Task: estimate the PET-MAD-S 1.6 (machine-learned potential) result for GaB2P3 (I-4m2).
Answer: V/N 14 A^3/atom

Q: What does HSE06 give for Na2O2 (P-62m)?
A: The calculated smallest direct gap is 4.45 eV.

Q: What does derived from a sum over the Fermi surface (r²SCAN on LDA's structure, without spin-orbit coupling) give for RhAu3Cd4 (P4/mmm)?
A: The largest minus smallest principal plasma frequency is 2.09 eV.

Q: What does r2SCAN give for Ba2GdRuO6 (Fm-3m)?
A: The volumetric mass density is 7.03 g/cc, the signed distance to the hull of all other phases (positive above) is -63 meV/atom and the energy of cohesion is 5.85 eV per atom.

Q: What does PBE+D3(BJ) give for a nanosheet of WSSe (P-3m1) (3 layers)?
A: The cleavage energy is 0.6 J/m².

Task: estimate the LDA result for AlPO4 (I-4).
Answer: K_0 20 GPa
In experiments on AlPO4 (berlinite, P3121), the bulk modulus is 36 GPa (single crystal, isothermal, pressure derivative assumed 4, static compression).

Q: What does r2SCAN give for Li2MgSi (F-43m)?
A: The calculated smallest direct gap is 2.39 eV.

Q: What does r2SCAN give for LaZrSn (I4/mmm)?
A: The total magnetic moment per atom is 0.6 μB/atom.

Q: What does LDA give for AlB2N2P (P3m1) (-1% biaxial strain in the (0001) plane)?
A: The V/N is 9 A^3/atom.

Q: What does PBE give for ScInN2 (P3m1) (+1.2% biaxial strain in the (0001) plane)?
A: The strain-induced change in total energy is 2.769 meV/atom and the mean biaxial stress (tension positive) is 2.406 GPa.

Task: estimate the PBEsol result for δ-HAlO2 (Pmn2_1).
Answer: cell length a 2.837 Å, unit-cell parameter b 4.183 Å, c-axis length 4.698 Å, volumetric mass density 3.574 g/cc, average nearest-neighbor distance 1.357 Å and minimum distance from Al to its nearest neighbors 1.880 Å
Measurements on it find a = 2.83 Å (single crystal, 295 K, single-crystal X-ray diffraction, on the paper's own axes) and a density of 3.533 g/cm³ (δ).

Q: What does r²SCAN with independent particles and r²SCAN's gap, where absorption reaches 1 per μm give for AlSiTe3 (R-3) (remark: by direct transitions alone, 0.24 eV above the indirect gap)?
A: The photon energy at which the absorption coefficient reaches 1 μm⁻¹ is 1.83 eV.

Task: estimate the r2SCAN result for BaTb2MgO5 (I4/mcm).
Answer: V/N 14 A^3/atom

Q: What does PBEsol+U+V give for KCoO2 (I-42d) (element: Co)?
A: The average linear-response Hubbard U is 7.10 eV, the metal–ligand Hubbard ⟨V⟩ (LR) is 1.59 eV and the fraction of d character at the top of the valence band in PBEsol+U+V is 18 %.

Q: What does HSE06 give for BaZnOTe (Cmcm)?
A: The V/N is 24 A^3/atom.

Task: estimate the r2SCAN result for Ba2SrPb2O7 (Cmc2_1).
Answer: volumetric mass density 7.42 g/cc and energy of cohesion 4.70 eV per atom